Compound  Space group  Functional  Estimated energy of Ce³⁺'s lowest 4f-5d absorption [eV]
Gd₃H₂C₃O₁₁  P3, No. 143  PBEsol ΔSCF, scaled to measurement  3.68